Computed values

formula, space group, system, functional, result, experiment
tetragonal YCuSi, "P4/nmm, #129", at a pressure of 6 GPa, DFT-r2SCAN, calculated bandgap energy 0.00 eV, -
orthorhombic LaBi₂TaO₇, "Imma, #74", -, DFT-r2SCAN, ΔHf -2.42 eV per atom, -
triclinic CsOsH₂Br₈, "P1̄, #2", -, r2SCAN+rVV10, elastic stiffness C45 1.2 GPa; elastic stiffness C46 1.0 GPa; elastic stiffness C56 -0.2 GPa, -
α-YAl₃, -, -, DFT-r2SCAN, reflectance dip wavelength 720 nm; R_min at the reflectivity dip 55 %, -
B2 NiMn, Pm-3m, +0.8% uniaxial strain along [110], DFT-r2SCAN, ρ_calc 7.531 g/cc; mean nearest-neighbor separation 2.529 Å; minimum first-shell coordination distance d_min of Ni 2.529 Å; longest Ni–X distance (X = first-shell neighbor) 2.540 Å; average lateral strain -0.215 %, -
CaFI on HfNI, -, -, r2SCAN+rVV10, binding energy Eb 11.9 meV/Å²; interlayer separation 3.84 Å; dipole-induced potential step at the interface -0.000510 eV, -
AsOF3, P1, -, r2SCAN+rVV10, calculated bandgap energy 4.47 eV, -
tetragonal Ag₅BiF₈, "I4̄m2, #119", -, DFT-r2SCAN, calculated bandgap energy 1.84 eV, -
monoclinic ZnV₂O₆, "C2, #5", sheared by +3.6% between the [010] and [001] axes, N12-SX, calculated Eg (direct) 4.128 eV, "unstrained ZnV2O6 (C2/m): smallest direct gap = 2.6 eV (powder, diffuse reflectance)"
Cu(111)–Al₂O₃(100) (β-gallia type) interface, -, -, r2SCAN+rVV10 with HSE06 band edges, Ec − EF at the interface 2.88 eV, "Cu on Al2O3 (amorphous): Schottky barrier for electrons = 3.6 eV (ALD film on (100) Si, not crystallized, internal photoemission)"
MgIrP, P21/c, -, DFT-r2SCAN, volume-normalized absorption cross section of a small nanosphere in water (400–700 nm) 12 μm²/μm³; volume-normalized absorption cross section of a small nanosphere in water (700–1350 nm) 5.3 μm²/μm³, -
trigonal Cu₂InGaO₄, "P3̄m1, #164", "Si_Ga center, optimal growth conditions for forming the defect", r2SCAN with HSE06 band edges, defect formation energy of the +1 charge state for EF at the valence band edge 1.20 eV; defect formation energy of the 0 charge state for EF at the valence band edge 2.99 eV, -
hexagonal Zr₃Co₂AuAl₃, "P6̄2m, #189", -, DFT-r2SCAN, Im ε_inter at ħω = 0.5 eV 13; Im ε_inter at ħω = 0.75 eV 22; Im ε_inter at ħω = 1 eV 39; Im ε_inter at ħω = 1.25 eV 35; Im ε_inter at ħω = 1.5 eV 34; Im ε_inter at ħω = 2 eV 29, -
orthorhombic ordered Sn₀.₂₅Ge₀.₇₅O₂ (001), "Immm, #71", "terminated by 2 O over SnGe₃O₄, from the bulk band edges", DFT-HSE06, valence band maximum below the vacuum level 8.89 eV, -
Nb3Ru, Pm-3n, -, DFT-r2SCAN, plasma energy ħω_p 4.8 eV; rms Fermi velocity √⟨v_F²⟩ 0.43 ×10⁶ m/s; total DOS at the Fermi level (both spins) 0.81 per eV per atom; electron–phonon coupling constant λ 0.53; λtr 0.56; λtr-weighted median phonon energy 20 meV, -
tetragonal CuGaAl, "P4₂/mmc, #131", -, DFT-r2SCAN, average interband contribution to Im(ε) in the 800–2500 nm range 18, -
trigonal MgCd₂S₃, "P3m1, #156", "biaxial ε∥ = +2.4%, (0001) plane", DFT-PBEsol, volume 24.7 Å³/atom, -
tetragonal Y₅BeS₄, "I4/m, #87", -, DFT-r2SCAN, net magnetic moment μ 0.00 μB/atom, -
tetragonal FeMoO₄Cl, "P4/nmm, #129", -, r2SCAN+U+rVV10, energy above hull (E_hull) 11 meV atom⁻¹; ρ_calc 3.69 g/cc, -
orthorhombic Sr₅(BO₃)₃F, "Pnma, #62", -, DFT-r2SCAN, average QTAIM charge of Sr 1.65 e; average QTAIM charge of B 2.38 e; average QTAIM charge of O -1.61 e; average QTAIM charge of F -0.86 e, -
Nb on BAs(110), -, -, DFT-r2SCAN, specific interfacial energy 0.31 J/m^2, -
tetragonal Ce₃Cu₄As₄O₂, "I4/mmm, #139", -, DFT-r2SCAN, net magnetic moment μ 0.00 μB/atom, -
Sr3Sc2O6, R-3c, -, DFT-r2SCAN, bulk modulus B 108 GPa, -
orthorhombic BaMg₂O₃, "Immm, #71", -, DFT-r2SCAN, "phonon thermal conductivity κph in the direction where it is highest, from the Boltzmann equation with r2SCAN at 300 K 11.14 W/m-K", -